Simulation summary

La2CuTiO6 (space group C2/c) | DFT-HSE06 | largest local moment: 0.69 μB | magnetic polarization J: 0.00 T | magnetic energy difference ΔE = E_other − EFM (lowest-energy other order): -126 meV per magnetic atom
cubic Ca6HfO8 (space group Fm-3m), (111) facet | DFT-r2SCAN | surface energy γ: 1.6 J m⁻²
monoclinic CsYP2Se5S2 (space group C2) | r2SCAN+rVV10 | energy above the convex hull: 38 meV atom⁻¹ | cohesive energy: 3.80 eV per atom | theoretical density: 3.77 g/cm³
orthorhombic BaZnCl4 (space group Pnna) | r2SCAN+rVV10 | conduction-band density-of-states effective mass: 0.50 m0 | conduction band effective density of states Nc at 300 K: 8.7e+18 cm^-3 | energy separation between the two lowest conduction bands: 0.44 eV | mh: 3.0 m0 | effective hole mass for density of states calculations: 2.9 m0 | valence band effective density of states Nv at 300 K: 1.3e+20 cm^-3
rhombohedral ScInSe2 (space group R-3m) | r2SCAN+rVV10 | mean atomic volume: 25 A^3/atom
YBiO4 (space group P2/c) | DFT-PBEsol (remark: doubtful) | ⟨ε∞⟩: 6.645 | orientation-averaged phonon thermal conductivity at 300 K: 3.449 W/(m K) | average lattice thermal conductivity of the isotopically pure crystal at 300 K: 3.450 W/(m K) | isotropically averaged refractive index n(λ → ∞): 2.578
monoclinic PbCu2O2 (space group C2/c) | DFT-HSE06 | unit-cell edge length a: 8.256 angstrom | b-axis length: 8.478 angstrom | c lattice constant: 5.981 angstrom | unit-cell angle β: 132.08 degrees; vs measured: a = 8.223, b = 8.289, c = 6.015 Å (diffraction, on the paper's own axes)
Heusler Co2FeIn (space group Fm-3m) | DFT-r2SCAN | mean atomic volume: 13 A^3/atom; vs measured: volume 11.67 Å³/atom (diffraction)
trigonal Zr3SSeTe4 (space group P3m1) | DFT-PBEsol | computed electronic band gap: 0.0 eV
tetragonal Y2Cu4InGa3 (space group P-4m2) | DFT-r2SCAN | real part of the dielectric function at 633 nm: -7.4 | imaginary part of the dielectric function at 633 nm: 8.3
orthorhombic LaInAlSn (space group Pmmm) | DFT-PBEsol | formation energy: -0.5 eV per atom
cubic YSc3S6 (space group Ia-3), Mg_Sc | r2SCAN, against HSE06's band edges | donor transition level below the conduction band minimum: 2.00 eV | acceptor transition level of the dopant relative to the valence-band maximum: 0.57 eV | deepest defect level measured from the nearest band edge: 0.57 eV
rhombohedral In2Ga3AsBi4 (space group R3m) | DFT-r2SCAN | lowest Γ-point phonon frequency excluding acoustic modes (imaginary reported as negative): 21.54 1/cm
trigonal Zr2Sn3S5Se5 (space group P3m1), Br_S (site 3 of 5), 1 out of 15 | rVV10 | substitution energy E_sub: 0.0 eV
tetragonal NiCu2Au4 (space group I4/mmm) | DFT-r2SCAN | intraband plasma frequency: 5.56 eV | root-mean-square Fermi velocity: 6.94 ×10⁵ m/s | resistivity–mean free path product (ρλ): 11.9 ×10⁻¹⁶ Ω m² | plasma frequency along the direction where it is lowest: 5.43 eV | maximum Drude plasma frequency: 5.63 eV | resistivity–mean free path product along the best axis: 11.7 ×10⁻¹⁶ Ω m²
orthorhombic YNiIn (space group Pnma) | DFT-r2SCAN | intraband plasma frequency: 3.34 eV | root-mean-square Fermi velocity: 3.81 ×10⁵ m/s | resistivity–mean free path product (ρλ): 18.1 ×10⁻¹⁶ Ω m² | plasma frequency along the direction where it is lowest: 2.72 eV | maximum Drude plasma frequency: 3.69 eV | resistivity–mean free path product along the best axis: 15.2 ×10⁻¹⁶ Ω m²
cubic Cs3Sn4Cl12 (space group Im-3m) | r2SCAN+rVV10 | N(EF) including spin-orbit coupling: 0.12 per eV per atom
WP (space group P-6m2) | DFT-r2SCAN | theoretical density: 12.34 g/cm³ | decomposition energy (negative if stable): -94 meV atom⁻¹ | cohesive energy: 6.10 eV per atom | electronic density of states at the Fermi level N(EF): 0.36 per eV per atom; vs measured: WP (MnP-type, Pnma): density 12.3 g/cm³
cubic La6LuGaO (space group F-43m) | DFT-PBEsol | mean atomic volume: 28 A^3/atom
monoclinic Cs2K4Cu2O5 (space group C2) | r2SCAN+U | modulus of the copper nuclear quadrupole coupling e²Qq/h: 16.6 MHz | highest Cu NQR frequency: 8.57 MHz
tetragonal CuAl3P2Se2 (space group P-4m2), temperature: 300, grain: 1 | DFT-HSE06 | lattice thermal conductivity along the most conductive direction at 300 K from the Boltzmann transport equation with HSE06: 10.74 W/(m K) | average isotopically pure lattice thermal conductivity at 300 K (BTE, HSE06): 8.72 W/(m K) | relative weight of the four-phonon channel in the scattering of phonons that carry heat, from HSE06-based Boltzmann transport at 300 K: 14.2 % | phonon MFP at 50% of cumulative κL at 300 K from the HSE06 Boltzmann transport equation: 50.5 nm | aa component of the lattice thermal conductivity tensor at 300 K (phonon Boltzmann equation, DFT-HSE06): 10.74 W/(m K) | lattice thermal conductivity along the b axis at 300 K from the Boltzmann transport equation with HSE06: 10.74 W/(m K)
rhombohedral Na3CdF6 (space group R3) | SevenNet-l3i5 (machine-learned potential) | formation energy: -2.3 eV per atom
tetragonal BaCoCuP2 (space group I-4m2) | DFT-HSE06 | lowest Γ-point phonon frequency excluding acoustic modes (imaginary reported as negative): 65.12 1/cm
amorphous Hf77Nb23 oxide | r2SCAN+rVV10 (remark: a learned potential made the glass) | average Born dynamical charge of hafnium: 5.14 e | average Born dynamical charge of niobium: 5.72 e | average Born dynamical charge of oxygen: -2.48 e